DFT results

Formula, Symmetry, Case, observed, Functional, Remark, Sommerfeld coefficient γ [mJ/(mol K²)]
VZrPt2S8, "P3m1, No. 156", -, -, PBEsol+DMFT, -, 47.45
Zr5NbAu2, "P-4m2, No. 115", -, -, PBEsol+DMFT, -, 20.400
Pd2Sn4Sb(0001) surface, "R-3m, No. 166", film thickness 9.5 Å, -, PBEsol+DMFT, "doubtful: the k-mesh, or the interpolation on it, may be too coarse", 10.206
Sc3NiZn2, "Cmmm, No. 65", -, -, PBEsol+DMFT, -, 10.668
W3MoC4, "Pmm2, No. 25", -, -, PBEsol+DMFT, -, 3.168
Ir5CoAl4, P4/mmm, "(110) surface, 4.2 Å film", -, PBEsol+DMFT, -, 92.79
SnVS4, R3m, on the lattice of SnMoS4, -, PBEsol+DMFT, -, 20.124
TaWMo2Co12, "P-6m2, No. 187", -1% biaxial strain parallel to (0001), -, PBEsol+DMFT, -, 77.33
BaRuPF, P4/nmm, "(100) surface, 10.2 Å film", -, PBEsol+DMFT, -, 2.460
RuRh2Pt, I-4m2, -, -, PBEsol+DMFT, -, 13.204
BaPdNiGa(11-20) surface, "R3m, No. 160", film thickness 4.3 Å, -, PBEsol+DMFT, -, 13.408
Ti6AgSn2, "P-62m, No. 189", -, -, PBEsol+DMFT, -, 27.738
MoW2Ru9, "P-3m1, No. 164", -, -, PBEsol+DMFT, -, 28.93
HfNiAuSi2, "I-4m2, No. 119", -, -, PBEsol+DMFT, -, 4.255
VFe2C, "Pna21, No. 33", -, -, PBEsol+DMFT, -, 15.924
Ti2WSi2, "P4/mbm, No. 127", -, -, PBEsol+DMFT, -, 4.255
Ti2CrCo(110) surface, "P4/mmm, No. 123", film thickness 4.2 Å, -, PBEsol+DMFT, -, 13.340
W3Nb, Cmcm, -, -, PBEsol+DMFT, -, 3.696
VCo3, -, "(0001) thin film, ~14 Å thick", -, PBEsol+DMFT, -, 21.808
TiNb2Ge, "Cmcm, No. 63", -, -, PBEsol+DMFT, -, 8.192
Pd3In, "Pm-3m, No. 221", -, -, PBEsol+DMFT, -, 4.728
orthorhombic CaVO3, "Pnma, No. 62", -, "Sommerfeld coefficient = 9.25 mJ/(mol K²) (below 20 K, by heat-pulse calorimetry, on a polycrystal)", PBEsol+DMFT, -, 8.950
LaNiSi2, "R3m, No. 160", lattice fixed to that of SrNiSi2, -, PBEsol+DMFT, -, 5.488
Ta2HfVN4, "P4mm, No. 99", -, -, PBEsol+DMFT, -, 13.992
HfTi2O(100) surface, "Cmmm, No. 65", film thickness 4.6 Å, -, PBEsol+DMFT, -, 12.104
V3Mn4Ga, "R-3m, No. 166", -, -, PBEsol+DMFT, -, 40.960
La6NiSn2, "Fm-3m, No. 225", -, -, PBEsol+DMFT, -, 21.555
1T-MoS2, P-3m1, at 2 GPa, -, PBEsol+DMFT, -, 2.751
TiVGe, I4/mmm, -, -, PBEsol+DMFT, -, 4.932
ScCo2, P63/mmc, "(10-10) surface, 8.2 Å film", -, PBEsol+DMFT, -, 37.17
LaRuGeSi2, Fmm2, -, -, PBEsol+DMFT, -, 4.550
SnMoSSe3, "Pm, No. 6", -, -, PBEsol+DMFT, -, 4.110